DFT results

| formula | symmetry | case | measured | theory | cell volume per atom [Å3/atom] |
|---|---|---|---|---|---|
| Mg2Ir | I4/mmm | - | - | PBE | 16.9 |
| barium copper sulfide Ba₈CuS | P3̄m1 | - | - | r2SCAN | 54.2 |
| copper beryllium gallium sulfide CuBe₂GaS₄ | Pmn2₁ | - | - | PBE | 16.7 |
| C₂HN₃Cl₄ | P1 | - | - | r2SCAN+D3 | 19.6 |
| Hg₂Cd₂O₃S | P4/mmm | - | - | PBEsol | 15.5 |
| dysprosium iridium silicide DyIrSi₃ | I4mm | - | - | r2SCAN | 17.0 |
| sodium zirconium selenide Na₂ZrSe₃ | C2/m | - | volume 23.81 Å³/atom (diffraction) | r2SCAN+rVV10 | 23.5 |
| lead zirconium selenide PbZrSe₃ | Pnma | - | - | r2SCAN | 26.5 |
| YBiO₂Cl₂ | P4mm | - | - | r2SCAN | 17.8 |
| CuRu3Al2 | P-3m1 | - | - | r2SCAN | 13.1 |
| tin oxide SnO₂ | Fd3̄m | - | SnO2 (P42/mnm): volume 11.91 Å³/atom (diffraction) | CHGNet 0.3.0+D3(BJ) (machine-learned potential) | 29.5 |
| HfMn intermetallic | Pm3̄m | without spin polarization | - | r2SCAN | 15.5 |